According to r²SCAN, CaIrSn2 [Cmcm] (remark: metallic, and in good metals electrons carry most of the heat) has an electronic thermal conductivity κe at 300 K estimated using the Wiedemann-Franz law of 34 W/(m·K), a ratio of bulk to shear moduli (K/G) of 1.95, a speed of longitudinal sound waves of 4.04 km/s, a sound velocity vT (shear mode) of 2.23 km/s, a Debye-averaged speed of sound of 2.48 km/s, a θ_Debye of 263 K and a κL,min of 0.60 W/(m·K).
According to r²SCAN, BiSc2O2 [I4/mmm] (remark: metallic, and in good metals electrons carry most of the heat) has a κe at 300 K (Wiedemann–Franz, PBEsol) of 21 W/(m·K), a ratio of bulk to shear moduli (K/G) of 2.41, a speed of longitudinal sound waves of 4.55 km/s, a sound velocity vT (shear mode) of 2.35 km/s, a Debye-averaged speed of sound of 2.64 km/s, a θ_Debye of 304 K and a κL,min of 0.78 W/(m·K).
At the r²SCAN level, SrNiGeN [P4/nmm] (remark: metallic, and in good metals electrons carry most of the heat) shows an electronic thermal conductivity κe at 300 K estimated using the Wiedemann-Franz law of 17 W/(m·K), a ratio of bulk to shear moduli (K/G) of 2.15, a speed of longitudinal sound waves of 5.32 km/s, a sound velocity vT (shear mode) of 2.85 km/s, a Debye-averaged speed of sound of 3.19 km/s, a θ_Debye of 374 K and a κL,min of 0.96 W/(m·K).
At the r²SCAN level, Sc5Si3 [#193] (at 300 K) (remark: metallic, and in good metals electrons carry most of the heat; the lattice part leaves out scattering by electrons, so may be too high) shows an electronic thermal conductivity κe at 300 K estimated using the Wiedemann-Franz law of 7.9 W/(m·K), an a-axis phonon thermal conductivity κph of 7.3 W/(m·K), a lattice thermal conductivity along [010] of 7.3 W/(m·K) and a κL along c of 5.3 W/(m·K).
At the r²SCAN level, AgCaInY [#216] (remark: metallic, and in good metals electrons carry most of the heat) shows an electronic thermal conductivity κe at 300 K estimated using the Wiedemann-Franz law of 23 W/(m·K), a ratio of bulk to shear moduli (K/G) of 2.39, a speed of longitudinal sound waves of 3.86 km/s, a sound velocity vT (shear mode) of 2.00 km/s, a Debye-averaged speed of sound of 2.24 km/s, a θ_Debye of 226 K and a κL,min of 0.50 W/(m·K).
According to r²SCAN, YNi2B2C [I4/mmm] (remark: metallic, and in good metals electrons carry most of the heat) has an electronic thermal conductivity κe at 300 K estimated using the Wiedemann-Franz law of 22 W/(m·K), a ratio of bulk to shear moduli (K/G) of 2.38, a speed of longitudinal sound waves of 7.00 km/s, a sound velocity vT (shear mode) of 3.63 km/s, a Debye-averaged speed of sound of 4.07 km/s, a θ_Debye of 549 K and a κL,min of 1.6 W/(m·K). When YNi2B2C (I4/mmm) is measured, the Debye temperature is 501 K (single crystal, 77 K, from elastic constants, from ultrasonic single-crystal elastic constants).
At the r²SCAN level, B2C2Lu [#127] (remark: metallic, and in good metals electrons carry most of the heat) shows an electronic thermal conductivity κe at 300 K estimated using the Wiedemann-Franz law of 38 W/(m·K), a ratio of bulk to shear moduli (K/G) of 1.50, a speed of longitudinal sound waves of 6.94 km/s, a sound velocity vT (shear mode) of 4.12 km/s, a Debye-averaged speed of sound of 4.57 km/s, a θ_Debye of 638 K and a κL,min of 1.9 W/(m·K).
According to r²SCAN, GeNb [#198] (remark: metallic, and in good metals electrons carry most of the heat) has an electronic thermal conductivity κe at 300 K estimated using the Wiedemann-Franz law of 25 W/(m·K), a ratio of bulk to shear moduli (K/G) of 2.04, a speed of longitudinal sound waves of 5.88 km/s, a sound velocity vT (shear mode) of 3.20 km/s, a Debye-averaged speed of sound of 3.57 km/s, a θ_Debye of 414 K and a κL,min of 1.0 W/(m·K).
At the r²SCAN level, GaMgRh2 [#225] (remark: metallic, and in good metals electrons carry most of the heat) shows an electronic thermal conductivity κe at 300 K estimated using the Wiedemann-Franz law of 210 W/(m·K), a ratio of bulk to shear moduli (K/G) of 1.89, a speed of longitudinal sound waves of 5.77 km/s, a sound velocity vT (shear mode) of 3.21 km/s, a Debye-averaged speed of sound of 3.58 km/s, a θ_Debye of 443 K and a κL,min of 1.2 W/(m·K).
According to r2SCAN+rVV10, La2SbO [P4/nmm] (remark: metallic, and in good metals electrons carry most of the heat) has a r²SCAN Wiedemann-Franz electronic thermal conductivity κel at 300 K of 16 W/(m·K), a ratio of bulk to shear moduli (K/G) of 2.11, a speed of longitudinal sound waves of 4.35 km/s, a sound velocity vT (shear mode) of 2.34 km/s, a Debye-averaged speed of sound of 2.62 km/s, a θ_Debye of 264 K and a κL,min of 0.58 W/(m·K).
At the r²SCAN level, AlGa2Ge2IrSc3 [#38] (remark: metallic, and in good metals electrons carry most of the heat) shows an electronic thermal conductivity κe at 300 K estimated using the Wiedemann-Franz law of 18 W/(m·K), a ratio of bulk to shear moduli (K/G) of 1.48, a speed of longitudinal sound waves of 5.65 km/s, a sound velocity vT (shear mode) of 3.37 km/s, a Debye-averaged speed of sound of 3.73 km/s, a θ_Debye of 429 K and a κL,min of 1.0 W/(m·K).
According to r²SCAN, AuPtTi6 [#200] (remark: metallic, and in good metals electrons carry most of the heat) has an electronic thermal conductivity κe at 300 K estimated using the Wiedemann-Franz law of 13 W/(m·K), a ratio of bulk to shear moduli (K/G) of 2.07, a speed of longitudinal sound waves of 5.37 km/s, a sound velocity vT (shear mode) of 2.91 km/s, a Debye-averaged speed of sound of 3.25 km/s, a θ_Debye of 382 K and a κL,min of 0.97 W/(m·K).
According to r²SCAN, CuGaZr [#187] (remark: metallic, and in good metals electrons carry most of the heat) has an electronic thermal conductivity κe at 300 K estimated using the Wiedemann-Franz law of 24 W/(m·K), a ratio of bulk to shear moduli (K/G) of 1.55, a speed of longitudinal sound waves of 5.70 km/s, a sound velocity vT (shear mode) of 3.36 km/s, a Debye-averaged speed of sound of 3.72 km/s, a θ_Debye of 435 K and a κL,min of 1.1 W/(m·K).
At the r²SCAN level, BaLaMg4 [#216] (remark: metallic, and in good metals electrons carry most of the heat) shows an electronic thermal conductivity κe at 300 K estimated using the Wiedemann-Franz law of 12 W/(m·K), a ratio of bulk to shear moduli (K/G) of 1.71, a speed of longitudinal sound waves of 3.96 km/s, a sound velocity vT (shear mode) of 2.27 km/s, a Debye-averaged speed of sound of 2.52 km/s, a θ_Debye of 239 K and a κL,min of 0.48 W/(m·K).
At the r²SCAN level, Mn2FeGe3 [Cmmm] (remark: metallic, and in good metals electrons carry most of the heat) shows a κe at 300 K (Wiedemann–Franz, PBEsol) of 61 W/(m·K), a ratio of bulk to shear moduli (K/G) of 1.54, a speed of longitudinal sound waves of 5.79 km/s, a sound velocity vT (shear mode) of 3.41 km/s, a Debye-averaged speed of sound of 3.78 km/s, a θ_Debye of 458 K and a κL,min of 1.2 W/(m·K).
According to r²SCAN, Nb3Mo2 [I4/mmm] (remark: metallic, and in good metals electrons carry most of the heat) has an electronic thermal conductivity κe at 300 K estimated using the Wiedemann-Franz law of 110 W/(m·K), a ratio of bulk to shear moduli (K/G) of 3.33, a speed of longitudinal sound waves of 5.68 km/s, a sound velocity vT (shear mode) of 2.63 km/s, a Debye-averaged speed of sound of 2.96 km/s, a θ_Debye of 344 K and a κL,min of 0.92 W/(m·K). Measurements on Nb0.6Mo0.4 (alloy, bcc, Im-3m) find a Debye temperature of 371 K (calorimetric).